First-principles data

r2SCAN predicts that TiCa2O4 (Pnma, No. 62) has an average volume per atom of 15 A^3/atom.
r2SCAN gives LaNi2B2 (I4/mmm) an average volume per atom of 13 A^3/atom.
r2SCAN gives RbZr2(PO4)3 (R-3c) an average volume per atom of 15 A^3/atom.
r2SCAN+rVV10 gives CH4MoN2O4 (P2/c, No. 13) an average volume per atom of 10 A^3/atom. Experiment gives it a volume of 10.04 Å³/atom (100 K, diffraction).
r2SCAN+D3(BJ) gives selenium dioxide (P4_2/mbc, No. 135) (under 4.5 GPa pressure) an average volume per atom of 13 A^3/atom. Measurements on SeO2 (P42/mbc) at ambient pressure find a volume of 14.65 Å³/atom (173 K, diffraction).
r2SCAN+rVV10 gives Ir3Ni4Ta2Se (I-4m2, No. 119) an average volume per atom of 14 A^3/atom.
PBEsol predicts that CsCO3 (R-3c, No. 167) has an average volume per atom of 23 A^3/atom.
r2SCAN predicts that Be2Au (Fd-3m, No. 227) has an average volume per atom of 11 A^3/atom.
r2SCAN predicts that BiAu6Ba12 (Im-3, No. 204) has an average volume per atom of 41 A^3/atom.
r2SCAN predicts that AlNi7 (Fm-3m, No. 225) has an average volume per atom of 11 A^3/atom.
r2SCAN gives EuAs2O6 (P-31m) an average volume per atom of 12 A^3/atom.
PET-MAD-S 1.6 (machine-learned potential) gives cubic perovskite barium bismuthate (under 6 GPa pressure) an average volume per atom of 16 A^3/atom. Measurements on BaBiO3 (C2/m) at ambient pressure find a volume of 16.42 Å³/atom (diffraction).